Simulation summary

r2SCAN+rVV10 predicts that Cs3ScICl5 in C2/c has an electron self-trapping energy of 0.63 eV and a depth of the self-trapped electron's level of 1.36 eV.

r2SCAN+U+rVV10 predicts that WF3 in Im-3 has a density of 6.66 g/cm³.

r2SCAN gives RbMoO3(IO3) in Pna21 a density of 4.56 g/cm³, an energy above competing phases of -10 meV/atom and a cohesive energy of 4.24 eV/atom.

HSE06 gives Tl2MnPdF6 in P4/mmm a calculated band gap of 2.95 eV.

PBEsol predicts that the Sb_S defect (site 2 of 3) in Cd5ZnS5Se in P2 (sublattice concentration 1/10) (remark: doubtful) has a net spin moment of the cell of 0.333 μB and a largest spin moment on one atom of 0.076 μB.

HSE06 gives K2NaAlH5 in C2/m a calculated band gap of 0.45 eV.

LDA gives PbFCl-type SrFI a mean electron effective mass of 0.49 electron masses.

PBEsol+D3 predicts that Al3Ga3P4As2 in Cm (2:2 superlattice) has a hole mass (harmonic mean over directions) of 0.259 m_e.

Measurements on LiRuIn2 (Fm-3m) find a = 6.439 Å (diffraction). PBEsol gives LiRuIn2 in Fm-3m a density of 8.447 g/cm³, a mean distance to the nearest neighbour of 2.783 Å, a lattice constant a of 6.427 Å and a mean distance from the Ru site to its 8 nearest neighbours of 2.783 Å.

r2SCAN+D3 gives BaLaO2Br in I41/amd a volume of 24.1 Å³ per atom.

PBEsol+DMFT at 600 K, paramagnetic predicts that MnVO3 in Pna21 (double counting: following, kelvin: 600) has a gap of the paramagnet by DMFT of 0.0 eV, a paramagnet's largest lasting local moment along one axis by DMFT of 4.8 μB and a largest instantaneous local moment along one axis by DMFT of 4.84 μB.

r2SCAN predicts that Sc2GaC2 in I4/mmm has a density of states within about 0.2 eV of the Fermi level of 0.376 states/eV per atom, a Drude plasma energy (mean over directions) of 4.166 eV, a Drude plasma energy (in the basal plane) of 4.231 eV, a Drude plasma energy (along c) of 4.032 eV, a resistivity times mean free path, ρλ (mean over directions) of 14.86 10⁻¹⁶ Ω m² and a resistivity times mean free path, ρλ (in the basal plane) of 14.36 10⁻¹⁶ Ω m².

In the lab, Nb (Im-3m) shows a density of 8.57 g/cm³ (bc cubic, 293 K) and a cohesive energy of 7.71 eV per atom. PBE gives body-centered cubic Nb a density of 8.51 g/cm³, an energy above competing phases of -1 meV/atom, a cohesive energy of 6.99 eV/atom and a states at Fermi level of 1.51 per eV per atom.

In the lab, CdS (P63mc) shows a band gap of 2.4 eV (295 K). PBE gives CdS in P63/mmc a calculated band gap of 0.76 eV.

Measurements on unstrained NaNO3 (nitratine, R-3c) find a refractive index of 1.5 (at 589 nm, mean refractive index). PBE gives NaNO3 in R32 ([1-100], [0001] shear strain component = +4.5%) a lowest optical phonon at the zone centre (negative if imaginary) of 45.04 cm⁻¹, a mean electronic relative permittivity of 2.200 and a long-wavelength refractive index (mean over directions) of 1.483.

r2SCAN+U predicts that ZnFe6O7 in C2 has a volume of 10.2 Å³ per atom.

r2SCAN gives KAuS2 in P4/mbm a bulk modulus of 29 GPa.

r2SCAN+rVV10 gives CoHf2Te2 in P63/mmc a density of 9.16 g/cm³, an energy above competing phases of 439 meV/atom, a cohesive energy of 4.99 eV/atom and a states at Fermi level of 0.59 per eV per atom.

HSEsol predicts that CaCu2S2 in P-3m1 has a volume of 16.8 Å³ per atom.

RPBE predicts that antifluorite Be2C (under an applied pressure of 20 GPa) has a calculated band gap of 1.17 eV.

PBE gives Cr2Os in Fd-3m a shear modulus of 144 GPa and a Young's modulus of 372 GPa.

TPSS predicts that MoRuN in P4/nmm has a density of states within about 0.2 eV of the Fermi level of 0.693 states/eV per atom.

PBE predicts that CaCu4P2 in R-3m has a calculated band gap of 0.00 eV.

PBE predicts that Mg3Ni2Ga in Fd-3m has a largest spin moment on one atom of 0.000 μB.

In the lab, unstrained SrF2 (fluorite, Fm-3m) shows a density of 4.24 g/cm³. PBEsol predicts that cubic SrF2 in Fm-3m (-1.5% (110) biaxial strain) has a density of 4.425 g/cm³, a mean distance to the nearest neighbour of 2.469 Å, a shortest distance from Sr to its first shell of neighbours of 2.469 Å, a longest distance from Sr to its first shell of neighbours of 2.498 Å and a strain normal to the (110) plane of 1.316 %.

r2SCAN predicts that YNi3Ge2 in P6/mmm has a density of 7.71 g/cm³, a cohesive energy of 4.84 eV/atom and a states at Fermi level of 0.69 per eV per atom.

r2SCAN+rVV10 gives Li2FeN2 in Ibam a shear modulus of 53 GPa and a Young's modulus of 132 GPa.

r2SCAN gives CaBeGe in P4/nmm a shear modulus of 48.3 GPa and a Young's modulus of 115 GPa.

r2SCAN+U gives majindeite (Mg2Mo3O8) a net magnetic moment of 0.00 μB per atom.

r2SCAN+rVV10 with independent particles and HSE06's gap, where absorption reaches 1 per μm predicts that Tl2ZrF6 in P-3m1 (gap: HSE06, wavelength: 180, thickness: 500) (remark: by direct transitions alone, 0.26 eV above the indirect gap) has a photon energy at which absorption reaches 1 per μm of 6.24 eV.

revPBE predicts that a sheet of BN in P-6m2 (3 layers) (remark: doubtful: it includes the strain energy of another functional's geometry) has a cleavage energy of -0.24 J/m².

As measured, Ta (Im-3m) at ambient pressure has a volume of 18.01 Å³/atom (diffraction). r2SCAN predicts that Ta in Im-3m (at 4 GPa) has a volume of 17.8 Å³ per atom.